the anti-PbCl2-type Cs<sub>2</sub>S(001)/tetragonal Si<sub>3</sub>Ge(210) [diamond structure (310)] heterojunction was studied in r2SCAN+rVV10 with HSE06 band edges, where its valence-band offset (Cs<sub>2</sub>S minus Si<sub>3</sub>Ge) equals -1.20 eV and its conduction-band offset (Cs<sub>2</sub>S minus Si<sub>3</sub>Ge) equals 1.19 eV.
Within MACE-MPA-0 (machine-learned potential), Ti2Ta2Ru2Co3Ni3 (P1) (remark: doubtful: the cells may differ in a second way, such as a distortion that only some of them made, so their differences needn't come from the stated change) is found to have a ΔE vs. R3m order of 5.711 meV per atom.
Within r2SCAN meta-GGA, gallium oxide (Ga<sub>2</sub>O<sub>3</sub>) (I23, #197) (no spin) is found to have an enthalpy of formation of -1.88 eV/atom. In experiments on Ga2O3 (C2/m), the formation enthalpy is -259.9 kcal/mol, or -2.254 eV/atom (298 K).
Within r2SCAN+rVV10 shifted to the HSE06 gap, Na<sub>2</sub>LiLaBr<sub>6</sub> (R3, #146) is found to have a refractive index in the long-wavelength limit of 1.75, an ε<sub>inf</sub> of 3.07, a 589 nm refractive index of 1.78, a long-wavelength refractive-index anisotropy of 0.002, a double refraction for 589 nm light of 0.002 and a V<sub>d</sub> of 35.
Nb<sub>5</sub>Ge (Cmmm, #65) was studied in r2SCAN meta-GGA, where its shear modulus μ equals 49.6 GPa, its Young's modulus equals 136 GPa, its lateral contraction ratio ν equals 0.37, its mass density equals 8.51 g/cc, its bulk modulus under hydrostatic loading equals 177 GPa and its universal anisotropy index A^U equals 1.3.
Within r2SCAN meta-GGA, CeFeGe3 (I4mm) is found to have a mass density of 7.40 g/cc.
tetragonal TlInSe2 (I4/mcm) was studied in HSE06, corrected for spin-orbit coupling, where its calculated energy gap equals 1.04 eV. In the lab, TlInSe2 (I4/mcm) shows a band gap of 1.18 eV (300 K, optical absorption edge).
Within r2SCAN meta-GGA, SrHf(AsO<sub>4</sub>)<sub>2</sub> (P-3, #147) is found to have an energy above the hull (EAH) of 40 meV per atom, a cohesive energy of 5.41 eV/atom, a mass density of 5.01 g/cc and a formation energy per atom including spin-orbit coupling of -2.359 eV/atom.